Compound & Space group & System & Theory & Remark & Result & experiment \\
\hline
Pt4In & Imma & (001) surface, 6.9 Å film & hybrid DFT (HSE06) & - & work function 4.40 eV & - \\
La5TaN6 & C2/m & - & hybrid DFT (HSE06) & - & calculated band gap including spin-orbit coupling 0.00 eV & - \\
ordered Hg0.5Zn0.5Se & I-42d & - & r²SCAN+rVV10 & - & maximum phonon wavenumber 237 1/cm; highest longitudinal-optic mode frequency at the Brillouin zone centre 237 1/cm; average phonon wavenumber 129 1/cm; Θ_D from the first moment of the phonon DOS 247 K; largest frequency gap in the phonon band structure 0 1/cm; zero-point energy correction 23.9 meV atom⁻¹ & - \\
BiSbF8 & P21/m & electrons & HSE06 with spin–orbit coupling & - & maximum PF/τ at 300 K 4.2 ×10¹⁰ W/(m K² s); maximum PF/τ at 600 K 11 ×10¹⁰ W/(m K² s); maximum PF/τ at 900 K 18 ×10¹⁰ W/(m K² s) & - \\
Li3Pb & Fm-3m & - & DFT (r2SCAN) & - & SC gap 0.099 meV; London penetration length 41 nm; coherence length 1300 nm; phonon-enhanced Sommerfeld coefficient 4.4 mJ/(K² mol of formula units); Fermi-level density of states g(E_F) summed over spin 0.31 per eV per atom; plasma frequency ω_p 5.9 eV & - \\
Ti2Pd2Pt5 & C2/m & - & DFT (r2SCAN) & - & DOS at E_F with SOC 0.64 per eV per atom & - \\
Na3LiSr2O4 & Cm & +1% biaxial strain in the (100) plane & DFT-PBEsol & without LO-TO splitting & highest optical phonon frequency at Γ 458 1/cm & - \\
Zn2Sn2As3N & C2 & - & r²SCAN+rVV10 & - & average volume per atom 21.4 Å³/atom & - \\
K2Li14Zr3O14 & Immm & - & DFT (r2SCAN) & - & average net Bader charge per K atom 0.84 e; average net Bader charge per Li atom 0.88 e; average net Bader charge per Zr atom 2.59 e; average net Bader charge per O atom -1.55 e & - \\
La3Pd3Zn8 & Immm & - & DFT (r2SCAN) & metallic, and in good metals electrons carry most of the heat & B/G ratio 2.69; v_l 3.93 km s⁻¹; sound velocity v_T (shear mode) 1.96 km s⁻¹; v_m 2.20 km s⁻¹; Θ_D 245 K; lower limit of lattice thermal conductivity 0.61 W/(m·K) & - \\
Rb3K2AuBi2 & R-3m & - & r²SCAN shifted to the HSE06 gap with spin–orbit coupling & - & calculated energy difference ΔE (absorption onset minus band gap) 0.64 eV; photon energy hν at the 10 per micron onset of direct absorption 1.63 eV; direct absorption coefficient at 589 nm 19 per μm; ideal solar cell efficiency for a 0.5 μm thick absorber with direct absorption only 8.2 % & - \\
Ce5Th3N8 & R-3m & - & DFT (r2SCAN) & - & product of resistivity and electron mean free path along the least favourable axis 19.2 ×10⁻¹⁶ Ω m²; charge-current spin polarization P_j -56 % & - \\
WNi9Si2 & P4/mmm & - & DFT (r2SCAN) & - & number of electrons in occupied 5d states per W atom 5.1; occupied W 5d band centre relative to E_F -4.25 eV; number of electrons in occupied 3d states per Ni atom 8.8; occupied Ni 3d band centre relative to E_F -2.60 eV; number of electrons in occupied 3p states per Si atom 3.1; occupied Si 3p band centre relative to E_F -5.29 eV & - \\
TaCo2Al5 & I4/mmm & (100) surface, 5.8 Å film & DFT (r2SCAN) & - & avg. NN distance r_NN 2.466 angstrom; film thickness (nucleus to nucleus) 4.029 angstrom; shortest nearest-neighbor distance 2.354 angstrom & - \\
CaZrTeO6 & P-31c & - & DFT (r2SCAN) & - & compression modulus 104 GPa & - \\
Li3Ag3CuF8 & C2/m & - & r²SCAN+U & - & number of electrons in occupied 4d states per Ag atom 9.9; band center ε_4d − E_VBM of occupied Ag states -1.51 eV; number of electrons in occupied 3d states per Cu atom 9.1; band center ε_3d − E_VBM of occupied Cu states -3.49 eV; number of electrons in occupied 2p states per F atom 5.7; band center ε_2p − E_VBM of occupied F states -3.53 eV & - \\
Ni3Mn2W(PO4)6 & P1 & - & r²SCAN+U & - & average Bader volume of Ni 8.5 Å^3; average Bader volume of Mn 10.6 Å^3; average Bader volume of W 8.5 Å^3; average Bader volume of P 2.9 Å^3; average Bader volume of O 15.1 Å^3 & - \\
Hf3ZnAl2 & P4/mmm & - & DFT (r2SCAN) & - & energy width ΔE of the hyperbolic window 0.00 eV; mean imaginary part of the interband dielectric function from 800 to 2500 nm 32 & - \\
MnP-type zirconium monotelluride & Pnma & - & DFT (r2SCAN) & - & average volume per atom 24.8 Å³/atom & volume = 24.20 Å³/atom (293 K, diffraction) \\
Ag2MgP2S6 & C2/c & at 300 K & r²SCAN+rVV10 & - & intragrain lattice thermal conductivity along a for a grain size of 100 nm 1.5 W/(m·K); single-grain lattice thermal conductivity κ_l (b axis, 100 nm grain) 1.4 W/(m·K); c-axis κ_ph within one 100 nm crystallite 0.46 W/(m·K) & - \\
TlPSeS2 & Immm & - & r²SCAN+rVV10 & - & n-type DOS effective mass 1.9 m_e; conduction-band effective DOS at 300 K 6.8e+19 cm^-3; energy separation between the two lowest conduction bands 0.66 eV; effective mass of a hole (m*_h) 1.6 m_e; hole DOS mass m_dh 3.3 m_e; N_v at 300 K 1.5e+20 cm^-3 & - \\
Ba2AgO6I & R-3 & neutral Vac_Ag defect, 40-atom host supercell, chemical potentials taken from the elemental phases & DFT-PBEsol & - & E_form 0.28 eV & - \\
Ti3Zn2Ga & P4/mmm & - & PET-OMat-S (machine-learned potential) & - & lowest zone-centre optic mode frequency (negative when imaginary) 101.9 1/cm & - \\
anti-B-sesquioxide-type Mg3N2 & C2/m & - & DFT (r2SCAN) & - & elastic stiffness constant C44 36.1 GPa; elastic stiffness constant C55 79.8 GPa; elastic stiffness constant C66 125 GPa; elastic stiffness constant C15 5.4 GPa; elastic stiffness constant C25 9.1 GPa; elastic stiffness constant C35 -4.8 GPa & - \\